DFT results

r2SCAN predicts that Pt5Se4 (P21/c) has a formation energy from the elements of -0.38 eV per atom. In experiments on it, the formation enthalpy is -265.4 kJ/mol (298 K). r2SCANh gives CuCd(SeO$_3$)$_2$ (P2$_1$/c, no. 14) a formation energy from the elements of -0.97 eV per atom. PBEsol predicts that NbVPt3Zn (I4/mmm, #139) has a formation energy from the elements of -0.62 eV per atom. r2SCAN gives K$_3$AuO$_2$ (P4$_2$/mnm, no. 136) a formation energy from the elements of -1.15 eV per atom. r2SCAN+U+rVV10 gives Rb$_2$AgFeBr$_6$ (Fm$\bar{3}$m, no. 225) a formation energy from the elements of -1.18 eV per atom. PBEsol predicts that ZnHg$_2$Te$_3$ (I$\bar{4}$m2, no. 119) has a formation energy from the elements of -0.22 eV per atom. r2SCAN gives NbTcB$_2$ (Amm2, no. 38) a formation energy from the elements of -0.60 eV per atom. PBEsol gives Nb6AlGaC2 (Amm2) a formation energy from the elements of -0.53 eV per atom. r2SCAN predicts that Li$_2$PbGeS$_3$Se (Cm, no. 8) has a formation energy from the elements of -0.94 eV per atom. r2SCAN+rVV10 predicts that Rb$_3$CeU$_2$Te$_6$ (C2/m, no. 12) has a formation energy from the elements of -1.39 eV per atom. LDA predicts that Ba$_2$TiTaO$_6$ (P4/mmm, no. 123) (remark: doubtful: it includes the strain energy of another functional's geometry) has a formation energy from the elements of -3.44 eV per atom. r2SCAN gives Mg$_2$Hf$_2$Pt$_4$SbAs$_3$ (C2, no. 5) a formation energy from the elements of -0.92 eV per atom. r2SCAN+rVV10 predicts that NpPd$_2$Sb (P4/mmm, no. 123) has a formation energy from the elements of -0.52 eV per atom. r2SCAN gives Pt$_2$Ge$_2$TeSe (P2$_1$, no. 4) a formation energy from the elements of -0.52 eV per atom. r2SCAN+rVV10 predicts that PdIn$_2$Se$_4$ (P2$_1$/c, no. 14) has a formation energy from the elements of -0.52 eV per atom. r2SCAN+U+rVV10 predicts that CoS$_2$O$_6$F$_2$ (P$\bar{3}$, no. 147) has a formation energy from the elements of -1.64 eV per atom. PBE0 gives half-Heusler LiZnN a formation energy from the elements of -0.31 eV per atom. As measured, it has a formation enthalpy of -137 kJ/mol (powder, high-temperature oxide melt drop solution calorimetry). LDA predicts that Ag$_2$Nb(S$_2$)(P$_2$S$_6$) (Pnma, no. 62) (remark: it relaxed far from the starting structure) has a formation energy from the elements of -0.43 eV per atom. r2SCAN+rVV10 predicts that K$_3$Sm$_2$TbSe$_6$ (C2/m, no. 12) has a formation energy from the elements of -2.05 eV per atom. AM05 predicts that Y$_4$VP$_2$Se (P2/m, no. 10) (remark: doubtful: it includes the strain energy of another functional's geometry) has a formation energy from the elements of -0.95 eV per atom. MS-B86bl gives BaSr$_4$N$_2$S$_2$ (C2/m, no. 12) a formation energy from the elements of -1.12 eV per atom. RPBE predicts that KBO2 (R-3c) has a formation energy from the elements of -2.19 eV per atom. When it is measured, the formation enthalpy is -994.96 kJ/mol (298 K). r2SCAN+rVV10 gives CuSe$_3$I (R$\bar{3}$m, no. 166) a formation energy from the elements of -0.11 eV per atom. r2SCAN gives CaNi$_3$Ge$_2$ (P6/mmm, no. 191) a formation energy from the elements of -0.44 eV per atom.